Calculated properties

Q: What does r2SCAN meta-GGA give for rhombohedral K<sub>3</sub>N<sub>4</sub>O<sub>12</sub>Rb (R32)?
A: The energy above hull is 31 meV/atom, the cohesive energy is 3.85 eV/atom and the density is 2.09 g/cm³.

Q: What does PBEsol+DMFT at 600 K with a fixed double counting give for Nb3Fe8Zn (P3m1) (double counting: fixed, bands: pbesol, kelvin: 600)?
A: The magnetic ions' share of the states at the poorer edge of the gap by DMFT, taken as 0 if there is no gap or a wide band sets it is 0.00 %.

Experiment gives Ca2N (R-3m) a bulk modulus of 45 GPa (synchrotron powder XRD in a diamond-anvil cell at room temperature).
Task: estimate the r2SCAN+rVV10, Reuss's bound, as under hydrostatic pressure result for rhombohedral Ca<sub>2</sub>N (R-3m).
Answer: bulk modulus 35 GPa

Q: What does r2SCAN+U give for the (001) surface of triclinic FeVO<sub>4</sub>·H<sub>2</sub>O (P-1) (top layer O, then O and FeH<sub>2</sub>)?
A: The moment within spheres of topmost atoms (Fe) is 3.88 μB.

Task: estimate the PET-OMat-S (machine-learned potential) result for orthorhombic AgCu<sub>2</sub>PTe<sub>4</sub> (Ama2).
Answer: volume 28 Å³/atom

Q: What does r2SCAN+rVV10 give for Al2SbP (I-42d) (at 300 K)?
A: The lattice thermal conductivity within one 100 nm grain (a) is 8.6 W/(m K), the lattice thermal conductivity within one 100 nm grain (b) is 8.6 W/(m K) and the lattice thermal conductivity within one 100 nm grain (c) is 7.6 W/(m K).

Q: What does r2SCAN+rVV10 give for a chalcopyrite MgGeP<sub>2</sub>(110)/tetragonal ZnSiAs<sub>2</sub>(110) junction, coincidence cell 2?
A: The work of separation is 1.15 J/m², the shortest distance across is 2.23 Å and the interface dipole is -0.15 eV.

Task: estimate the r2SCAN with hybrid band edges result for amorphous Be<sub>2</sub>In<sub>2</sub>O<sub>5</sub> on GaN (remark: a learned potential made the glass).
Answer: hole barrier 1.367 eV

Q: What does r2SCAN+rVV10 with HSE06 band edges give for cubic antiperovskite Ca<sub>3</sub>PN(100) grown on PbFCl-type BaHCl(001)?
A: The valence offset (film less substrate) is 2.69 eV and the conduction offset (film less substrate) is -0.120 eV.

Q: What does DFT (PBEsol) give for rock-salt SeSr (Fm-3m) (-1.2% biaxial strain parallel to (001))?
A: The energy relative to the unstrained cell is 3.439 meV/atom and the mean in-plane stress, positive in tension is -1.530 GPa.

Task: estimate the r2SCAN meta-GGA result for monoclinic B<sub>2</sub>O<sub>6</sub>RbSb (Cc) (remark: signs depend on the cell's orientation).
Answer: Pockels coefficient (r62) 0.22 pm/V, Pockels coefficient (r33) -0.13 pm/V, Pockels coefficient (r21) -0.13 pm/V and Pockels coefficient (r53) -0.05 pm/V

Q: What does HSE06 hybrid DFT give for the Se 3d5/2 core level of monoclinic Se<sub>2</sub>Si (P2<sub>1</sub>/c)?
A: The binding energy from the valence band top is 52.64 eV.